Formula  Symmetry  Case  experimental value  Functional  Result
Ga6PAs4Sb  Pmm2  -  -  HSE06  theoretical smallest direct gap 1.169 eV
cubic perovskite CsHgF3  Pm-3m  -3.6% biaxial strain in the (111) plane, other dimensions held  -  GW (G₀W₀@PBE)  theoretical smallest direct gap 5.292 eV
AsAt3  R-3  at 6 GPa  -  rMS-RPBEl  theoretical smallest direct gap 1.232 eV
GaAl2N3  Immm  -0.75% isotropic strain within the (010) plane  GaAl2N3 (alloy, P63mc): band gap = 4.87 eV (film, optical transmittance and reflectance)  HSE06  theoretical smallest direct gap 4.454 eV
Mg2Si  Fm-3m  -2.4% uniaxial strain along [001]  unstrained Mg2Si (antifluorite, Fm-3m): smallest direct gap = 2.27 eV (E0 transition at k = 0, tentative assignment, electroreflectance)  r2SCANh  theoretical smallest direct gap 2.856 eV
Al2NP  Pmn21  -  -  PBEsol+D3  theoretical smallest direct gap 0.159 eV
Bi2SbS2  C2/m  -  -  PBEsol  theoretical smallest direct gap 0.252 eV
ZnSiPSb  I212121  -  -  HSE06  theoretical smallest direct gap 1.105 eV
Hf2SnSe6  P-3m1  -  -  rev-vdW-DF2  theoretical smallest direct gap 0.978 eV
CaGeSe2  Fd-3m  -  -  vdW-DF3-opt2  theoretical smallest direct gap 1.815 eV
Cs2AuBr  P4/mmm  -  -  r2SCAN+D3(BJ)  theoretical smallest direct gap 3.124 eV
RbBa2TaO5  Immm  -  -  HSE06  theoretical smallest direct gap 4.841 eV; shear modulus (Hill average) 36.78 GPa; Young's modulus (Hill average) 96.76 GPa; Poisson's ratio (Hill average) 0.315; longitudinal speed of sound in a polycrystal 4.596 km/s; transverse speed of sound in a polycrystal 2.387 km/s
Mg2CdZn3Te6  P3m1  +1.6% isotropic strain within the (0001) plane  -  HSE06  theoretical smallest direct gap 2.014 eV
ScB4N5  I-4  -  -  HSE06  theoretical smallest direct gap 5.222 eV; hole mass (harmonic mean over directions) 1.522 m_e
ScIn5B2N8  P3m1  -  -  HSE06  theoretical smallest direct gap 1.213 eV; hole mass (harmonic mean over directions) 0.455 m_e
Ge4SiC3  Pmm2  at 2 GPa  -  HSE06  theoretical smallest direct gap 0.855 eV